r2SCAN meta-GGA predicts that Rb2NaDyF6 [Fm-3m] (remark: 4f levels left out) has an energy above hull of 0.0 meV/atom and a density of 4.54 g/cm³.

r2SCAN meta-GGA predicts that Li8BaAg4 [I4/mmm] has a mean Bader charge (Li) of 0.85 e, a mean Bader charge (Ba) of 1.05 e and a mean Bader charge (Ag) of -1.95 e.

r2SCAN meta-GGA gives Mg2Al3TiS8 [R-3m] (at 600 K) a median free path (heat carriers) of 25 nm, a median speed (heat carriers) of 3.7 km/s and a median lifetime (heat carriers) of 5.5 ps.

r2SCAN+rVV10 gives Ba3YTe4 [Cmmm] a band centre from the Fermi level (filled shells, Te 5p) of -3.51 eV.

r2SCAN meta-GGA predicts that niobium dioxide [P21/c] has a distance to the next valence band of 0.25 eV.

r2SCAN meta-GGA gives mercury [P6/mmm] a unscreened plasma energy of free electrons of 4.36 eV, a least unscreened plasma energy over polarisations of 3.56 eV, a lowest plasmon of 7.53 eV, an interband onset of 0.78 eV, a sunlight absorbed by an opaque piece of 44 % and a daylight through a 10 nm film of 16 %.

r2SCAN with HSE06 band edges predicts that a Mn dopant on a Sb site (Mn_{Sb}) in K3Cd2SbO6 [C2/m] has an emission width at 300 K (electron capture at charge 0) of 0.45 eV.

As measured, KNi2S2 (I4/mmm) has a band gap of 0 eV (a metal, no gap). HSE06 hybrid DFT predicts that KNi2S2 [I4/mmm] has a computed band gap of 0.00 eV.

DFT (PBEsol) gives BiInSb2Te6 [Imm2] a lowest optical phonon at the zone centre (negative if imaginary) of 23.99 cm⁻¹.

r2SCAN, against HSE06's band edges predicts that a Ga interstitial (Ga_{i}) in Zn2Ti3O8 [P63mc] has a defect's deepest level, from the nearer band edge of 0.65 eV.

r2SCAN meta-GGA predicts that Ti2Fe3Sb2 [R3m] has a rms displacement along one axis at 0 K (Ti) of 0.042 Å, a rms displacement along one axis at 0 K (Fe) of 0.039 Å and a rms displacement along one axis at 0 K (Sb) of 0.032 Å.

r2SCAN+rVV10 gives AgGe2TeSe2 [Cmc21] a mean Bader basin volume (Ag) of 23.4 Å³, a mean Bader basin volume (Ge) of 21.6 Å³, a mean Bader basin volume (Te) of 34.0 Å³ and a mean Bader basin volume (Se) of 28.5 Å³.

r2SCAN meta-GGA predicts that BaSr3Pd2O4F4 [P4mm] has a mean Bader basin volume (Ba) of 22.4 Å³, a mean Bader basin volume (Sr) of 16.0 Å³, a mean Bader basin volume (Pd) of 19.0 Å³, a mean Bader basin volume (O) of 12.4 Å³ and a mean Bader basin volume (F) of 14.8 Å³.

In the lab, NaTaO3 (perovskite, Pnma) shows a band gap of 4.0 eV (powder, solid-state synthesis at 850 °C). HSE06 hybrid DFT gives sodium tantalate [Cmmm] a computed smallest direct gap of 4.444 eV and a hole mass (harmonic mean over directions) of 1.962 m_e.

r2SCAN with HSE06 band edges gives a H interstitial (H_{i}) in Hf3O3N2 [Cm] (remark: further charges may be stable) a transition level above valence band (+1/-1) of 2.82 eV and a transition level below conduction band (+1/-1) of 1.61 eV.

r2SCAN+rVV10 predicts that SrCaSn2Br8 [P2/m] has a distance to the next valence band of 0.02 eV.

r2SCAN+U predicts that Mn3CrO8 [P63mc] has an energy of formation of -1.83 eV/atom.

DFT (PBEsol) gives Ca4AsSeSCl [I-4m2] (remark: doubtful) a mean electronic relative permittivity of 6.180 and a long-wavelength refractive index (mean over directions) of 2.486.

DFT (PBEsol) gives HgZn4SeTe4 [Cm] a mean electron mass of 0.06 m_e.

r2SCAN meta-GGA gives NbMnCo4 [F-43m] a states at the Fermi level per eV per atom of its element (Nb 4d) of 0.84, a states at the Fermi level per eV per atom of its element (Mn 3d) of 0.34 and a states at the Fermi level per eV per atom of its element (Co 3d) of 0.82.

DFT (PBEsol) gives CaMgS2O8 [R-3] (remark: doubtful) a hole mass (harmonic mean over directions) of 3.221 m_e.

HSE06 hybrid DFT predicts that the Hf-vacancy pair (Hf_{In}–V_{O}) in IGZO [P2/m] (an ordered alloy) has a net spin moment (charge +3) of 0 μB and a net spin moment (charge +1) of 0 μB.

r2SCAN+U gives nickel pyrovanadate [C2/m] a largest atomic moment of 1.70 μB, a magnetisation of 0.00 T and a lead of parallel spins over the best other order of -1 meV per magnetic atom.

RPBE predicts that the (10-10) surface of Pt3AuPb4 [P-3m1] (slab: large) has an adsorption energy of H by RPBE of -0.23 eV, an adsorption energy of S by RPBE of -0.40 eV and an adsorption energy of H less that of S by RPBE of 0.16 eV.